Simulation summary

HSE06 gives La2BiTe [Cmme] (+0.75% biaxial strain in the (001) plane) a calculated band gap of 0.00 eV.
r2SCAN predicts that Hf₄RhIr₂ [R-3m, No. 166] has a field gradient Vzz (Rh) of -0.16 ×10²¹ V/m² and a field gradient's asymmetry (Rh) of 0.00.
optPBE-vdW predicts that the (100) surface of Ag₇Cu [Cmmm, No. 65] (19.4 Å film) (remark: doubtful: it includes the strain energy of another functional's geometry) has a surface energy of 1.06 J/m².
r2SCAN predicts that CaNiSi3 [I4mm] has a calculated band gap of 0.00 eV.
rev-vdW-DF2 gives cubic germanium monotelluride [Fm-3m, No. 225] a density of 6.16 g/cm³ and an energy above competing phases of 15 meV/atom. Experimentally, GeTe (Fm-3m) has a density of 6.16 g/cm³ (cubic, 298 K).
r2SCAN+rVV10 predicts that HgSbI [C2/m] has an electrons per atom (filled shells, Hg 5d) of 9.9, a band centre from the valence band top (filled shells, Hg 5d) of -6.90 eV, an electrons per atom (filled shells, Sb 5s) of 1.9, a band centre from the valence band top (filled shells, Sb 5s) of -8.63 eV, an electrons per atom (filled shells, Sb 5p) of 3.3 and a band centre from the valence band top (filled shells, Sb 5p) of -2.31 eV.
r2SCAN gives Y₃PdCu₂ [Cmmm, No. 65] an interband ε2 (0.5 eV) of 61, an interband ε2 (0.75 eV) of 36, an interband ε2 (1 eV) of 23, an interband ε2 (1.25 eV) of 12, an interband ε2 (1.5 eV) of 8.3 and an interband ε2 (2 eV) of 7.1.
r2SCAN predicts that Sc5TiAu6 [Immm] has a magnetisation of 0.12 T and a spin polarisation at Fermi level of 17 %.
HSE06 predicts that Lu₂RhNi [P4/mmm, No. 123] has an elastic constant C33 of 166.1 GPa, an elastic constant C44 of 47.47 GPa, a Poisson's ratio (Hill average) of 0.318, a longitudinal speed of sound in a polycrystal of 3.856 km/s, a transverse speed of sound in a polycrystal of 1.991 km/s and an elastic Debye temperature of 251.5 K.
r2SCAN+rVV10 gives Sr₂Ag₄SnSb₃ [P-4m2, No. 115] an interband ε2 (0.5 eV) of 62, an interband ε2 (0.75 eV) of 27, an interband ε2 (1 eV) of 19, an interband ε2 (1.25 eV) of 10, an interband ε2 (1.5 eV) of 7.9 and an interband ε2 (2 eV) of 11.
r2SCAN predicts that the (101) surface of Nb₄CrSi₃ [I4/mcm, No. 140] (terminated by Nb over Si) has a tensile surface stress averaged over directions of 0.8 N/m.
r2SCAN predicts that the (110) surface of CaZnO₂ [Pna2₁, No. 33] (terminated by Ca over O and Zn, from the bulk band edges) has a surface electron affinity of 2.05 eV.
HSE06 gives the (100) surface of cesium silver bismuth chloride [I4/m, No. 87] (11.3 Å film) a surface ionization energy of 6.39 eV. Experiment gives Cs2AgBiCl6 (Fm-3m) a surface ionisation energy of 6 eV (film, UPS).
r2SCAN predicts that Ba₃TiSn₂O₉ [P-3m1, No. 164] (at 600 K) has a lattice thermal conductivity (a) of 3.5 W/(m K), a lattice thermal conductivity (b) of 3.5 W/(m K) and a lattice thermal conductivity (c) of 3.5 W/(m K).
r2SCAN predicts that CuMgPdF6 [P42nm] has a net magnetic moment of 0.00 μB per atom.
r2SCAN+U gives Na₅Co₃F₁₂ [P-62m, No. 189] a site moments (Co) of 2.81 μB.